1. Sc3Ni7B2 [C2/m]: PBEsol a 8.426 Å, b-axis length 4.862 Å, lattice parameter c 7.438 Å
2. SiC(100) (F-43m)/GeAsSe(001) interface: r²SCAN+rVV10 shortest interatomic distance across the interface 1.85 Å
3. Sr2Pb4Te3Se3 [C2/m]: vdW-DF3-opt2 (remark: doubtful: it includes the strain energy of another functional's geometry) mixing energy relative to SrPb2Te3 and SrPb2Se3 in the P-3m1 structure 20.58 meV per atom
4. Ba2ScTaS6 [P2_1/c]: r²SCAN shifted to the HSE06 gap n_∞ 2.94, high-frequency dielectric constant ε_∞ 8.64, index of refraction n for 589 nm light 3.82, zero-frequency electronic birefringence Δn(0) 0.014, optical anisotropy Δn (589 nm) 0.080, optical absorption edge at 1 μm⁻¹ (direct transitions only) 1.66 eV
5. Gd2CCl2 [P-3m1]: r²SCAN+rVV10 single-layer strain on separation from the parent crystal 0.0 %, bulk interlayer spacing 9.21 Å, minimum interatomic separation between neighbouring layers 3.68 Å
6. CsSrBiBr6(11-20) slab [P312], thickness t = 15.3 Å: HSE06 computed bandgap 3.91 eV
7. Al6WO12 [R-3], temperature: 300: Boltzmann equation in PET-MAD, on a structure that the potential relaxed and DFT didn't wave-like tunneling fraction of κ_L at room temperature from the Boltzmann transport equation with a machine learning potential 20.25 %, fractional four-phonon scattering rate Γ_4/Γ_tot of heat-carrying phonons at room temperature from the Boltzmann transport equation (BTE) using an ML interatomic potential 3.2 %, phonon mean free path at which the normalized cumulative κ_L reaches 0.5 (BTE with an MLFF, T = 300 K) 16.9 nm, aa component of the lattice thermal conductivity tensor at room temperature (phonon Boltzmann equation, ML interatomic potential) 5.29 W m-1 K-1, BTE-calculated LTC along the b axis at room temperature using a machine-learning force field (MLFF) 5.29 W m-1 K-1, lattice thermal conductivity κ_L in the c direction at room temperature from the phonon BTE with a machine learning interatomic potential 6.64 W m-1 K-1
8. L12 Cu3Ag [Pm-3m]: r²SCAN mean linear expansion coefficient α at 100 K 12.2 ppm/°C, mean linear expansion coefficient α at 200 K 16.0 ppm/°C, mean linear expansion coefficient α at room temperature 16.9 ppm/°C, mean linear expansion coefficient α at 400 K 17.3 ppm/°C, mean linear expansion coefficient α at 500 K 17.5 ppm/°C, mean linear expansion coefficient α at 700 K 17.6 ppm/°C
9. FeTiO3 [Cmcm]: r²SCAN+U cell volume per atom 14.8 Å³ per atom [expt.: FeTiO3 (R-3): volume 10.53 Å³/atom (diffraction)]
10. Sr3Ge2P2 [P21/m], (10-1) surface: r²SCAN+rVV10 work function 2.75 eV
11. Rb3PtP2 [C2/c]: r²SCAN+rVV10 imaginary part of the interband dielectric function at 3 eV 4.0, imaginary part of the interband dielectric function at 5 eV 4.3
12. ScReMn2Fe6Ge2 [P3m1]: rVV10 (remark: the magnetic order is undecided) maximum atomic magnetic moment μ_max 3.06 μ_B, μ_0M 1.15 T, magnitude of the spin polarization at the Fermi level 22 %, energy of the lowest non-ferromagnetic order relative to the ferromagnetic state 0.0 meV per magnetic atom
13. Mg3Au8 [C2/m]: r²SCAN stiffness coefficient c44 49.9 GPa, stiffness coefficient c55 31.3 GPa, stiffness coefficient c66 46.0 GPa, stiffness coefficient c15 -6.9 GPa, stiffness coefficient c25 -2.0 GPa, stiffness coefficient c35 8.1 GPa
14. Mg3Nb2O8 [Cmce], hydrogen interstitial (H(i)): DD-RSH-CAM (0/+1) thermodynamic transition level above the valence band edge 5.80 eV, (0/+1) thermodynamic transition level below the conduction band edge 2.15 eV, (-1/0) thermodynamic transition level above the valence band edge 5.90 eV, (-1/0) thermodynamic transition level below the conduction band edge 2.05 eV
15. monoclinic LaTaO4, lanthanum-on-tantalum antisite defect (La(Ta)): r²SCAN with HSE06 band edges (remark: further charges may be stable) emission linewidth at room temperature for electron capture by the -1 charge state 0.82 eV
16. amorphous Y0.4O0.6, copper interstitial (Cu(i)), E_F = E_VBM, μ_Cu = E(fcc Cu) per atom, average over sites: r²SCAN (remark: the same calculation in HSE06 failed its lab check; a learned potential made the glass) E_f (q = +3) -2.39 eV, E_f (q = +2) -2.27 eV, E_f (q = +1) -1.25 eV, E_f (q = 0) 2.29 eV, E_f (q = -1) 5.23 eV
17. Sc4SiN2S [P-6m2]: HSE06 computed bandgap 0.00 eV
18. Sc5Mg2Fe2 [Cmce]: r²SCAN μ_0M 0.091 T, spin polarisation at the Fermi level -2 %
19. amorphous Al2O3-HfO2 (42.9 mol% Al2O3, balance HfO2): r²SCAN (remark: a learned potential made the glass) static dielectric constant 12.928
20. Ni0.75Fe2.25Ge [Pm-3m], random alloy: r²SCAN average sphere-integrated spin moment magnitude per Fe atom 2.75 μ_B, average sphere-integrated spin moment magnitude per Ni atom 0.35 μ_B, average sphere-integrated spin moment magnitude per Ge atom 0.10 μ_B
21. BaAgP(0001)/GeSe(100) interface: r²SCAN+rVV10 W_sep 0.631 J/m2, shortest interatomic distance across the interface 3.46 Å
22. Co3Pd5 [P2/m]: MACE-MPA-0 (machine-learned potential) (remark: not the ground state) bulk modulus B 167 GPa
23. chalcopyrite AgAlSe2, holes: HSE06 with spin–orbit coupling thermopower S with 1e+18 carriers/cm³ at 600 K 702 uV/K, thermopower S with 1e+19 carriers/cm³ at 600 K 504 uV/K, thermopower S with 1e+20 carriers/cm³ at 600 K 314 uV/K, thermopower S with 1e+21 carriers/cm³ at 600 K 152 uV/K
24. Sr2PO3N [Pnma], C on N's site: r²SCAN with HSE06 band edges zero-phonon line (ZPL) for electron capture at q = 0 2.97 eV, Franck-Condon shift d_FC for capture of an electron by a center of charge 0 1.02 eV, mean energy of the phonons coupled to electron capture by a center of charge 0 71 meV, lower bound on the HR factor for electron capture at charge 0 14.3, free-to-bound emission peak (radiative electron capture, initial q = 0) 1.95 eV